Calculated properties

compound  symmetry  case  theory  remark  result  experiment
Pb2FeSbO6  C2  -  r2SCAN meta-GGA  -  formation energy -1.37 eV per atom  -
CsNaSnSe3  Cmcm  -  r2SCAN+rVV10  -  density 4.38 g/cm³; energy above competing phases 31 meV/atom; cohesive energy 3.25 eV/atom  -
Bi-IV  Cmce  -  DFT-LDA  -  volume 30.5 Å³ per atom  Bi (R-3m): volume 35.39 Å³/atom (diffraction)
FeSe  P4/nmm  sheet, 1 layer  rev-vdW-DF2  doubtful  cleavage energy 0.38 J/m²  -
KBaBi2O6  Fm-3m  -  r2SCAN meta-GGA  -  magnetic moment 0.00 μB per atom  -
Ga2TeSe  P3m1  sheet, 4 layers  PBE+D3(BJ)  -  cleavage energy 0.32 J/m²  -
tetragonal BaWO4  -  -  HSE06 hybrid DFT  -  theoretical least direct gap 6.47 eV; density 6.28 g/cm³; energy above competing phases -113 meV/atom  density 6.4 g/cm³ (tetragonal)
Ir4Al3Ga  Im-3m  -  DFT (PBEsol)  -  shear modulus (Hill average) 99.02 GPa; Young's modulus (Hill average) 262.4 GPa; highest zone-centre vibration of the computed cell 338.3 cm⁻¹; energy of mixing from IrGa and IrAl in the Pm-3m structure 7.383 meV/atom; Poisson's ratio (Hill average) 0.325; longitudinal speed of sound in a polycrystal 5.193 km/s  -
Cs2SnO3  Cmcm  -  r2SCAN+rVV10  -  density 5.73 g/cm³; energy above competing phases -74 meV/atom; cohesive energy 4.10 eV/atom  -
LiMn6Sb6  P-62m  -  r2SCAN meta-GGA  -  volume 20.9 Å³ per atom  -
LaPtAsO6  P312  -  HSE06 hybrid DFT  -  theoretical band gap 4.21 eV  -
InAlP2  P-4m2  -0.5% uniaxial strain along [001]  r2SCAN+rVV10  -  energy relative to the unstrained cell 0.112 meV/atom; uniaxial stress, positive in tension -0.356 GPa  -
Ni3Sn2Bi2  C2/m  -  DFT (PBEsol)  -  density of states within about 0.2 eV of the Fermi level 0.460 states/eV per atom  -
YPt2In  P63/mmc  -  DFT (PBE)  -  density 11.97 g/cm³; energy above competing phases -35 meV/atom; cohesive energy 5.35 eV/atom; states at Fermi level 0.59 per eV per atom  -
WMo2VS8  Pmm2  -  vdW-DF-C09  -  density of states within about 0.4 eV of the Fermi level 0.245 states/eV per atom  -
KF·2H2O  Pmc2_1  -  DFT (PBE)  -  volume 12.1 Å³ per atom  -
CrRu  Cmcm  -  r2SCAN meta-GGA  -  volume 13.6 Å³ per atom  -
Li2SbAs  P2_1/c  -  r2SCAN meta-GGA  -  electronic permittivity 14.28; lowest optical vibration at Γ 41 cm⁻¹; highest vibration at Γ, with the longitudinal shift 361 cm⁻¹  -
rock-salt ZrN  -  -  DFT (PBE)  -  volume 12.1 Å³ per atom  volume 11.99 Å³/atom (diffraction)
Ti2CN  P4/mmm  -  DFT (PBEsol)  -  density of states within about 0.2 eV of the Fermi level 0.307 states/eV per atom; mean Fermi velocity 6.095 10⁵ m/s; shear modulus (Hill average) 213.5 GPa; Young's modulus (Hill average) 512.4 GPa; elastic constant C11 560.2 GPa; elastic constant C12 168.4 GPa  Ti2CN (alloy, Fm-3m): Young's modulus 430 GPa (sound velocity)
hcp Zn  -  +3.6% uniaxial strain along [11-20], other dimensions held  DFT (PBE)  -  density of states within about 0.2 eV of the Fermi level 0.243 states/eV per atom; mean Fermi velocity 12.73 10⁵ m/s  -
Ta3Nb3As2P4  Cm  -  DFT (PBEsol)  -  energy of mixing from Nb3AsP2 and Ta3AsP2 in the Cm structure -2.241 meV/atom  -
beta-Li3N  -  -3% uniaxial strain along [1-100]  DFT (PBEsol)  -  longitudinal speed of sound in a polycrystal 8.978 km/s; transverse speed of sound in a polycrystal 5.391 km/s; elastic Debye temperature 877.7 K  unstrained Li3N (alpha, hexagonal, P6/mmm): Debye temperature 670 K (single crystal, calorimetric, heat-pulse relaxation calorimetry)
MgZnO2  R-3m  -  DFT (PBEsol)  without LO-TO splitting  highest zone-center phonon 535 cm⁻¹  -